Computed values

## MnFe₃P₄O₁₆ (Pc)
HSE06 results
maximum magnitude of the atomic-sphere moment μ(Fe): 4.01 μ_B
maximum magnitude of the atomic-sphere moment μ(Mn): 3.29 μ_B

## wolframite-type VFeO₄ (P2/c)
HSE06 results
maximum magnitude of the atomic-sphere moment μ(Fe): 3.96 μ_B
experiment: VFeO4 (P-1): ordered moment = 4.51 μB (for Fe, the largest of three sites, along the ellipse's major axis, at 2 K, by neutron diffraction)

## Mn₈BaO₁₆ (P2/c)
HSE06 results
maximum magnitude of the atomic-sphere moment μ(Mn): 3.25 μ_B

## MnP₃O₉ (P1̄)
HSE06 results
maximum magnitude of the atomic-sphere moment μ(Mn): 3.30 μ_B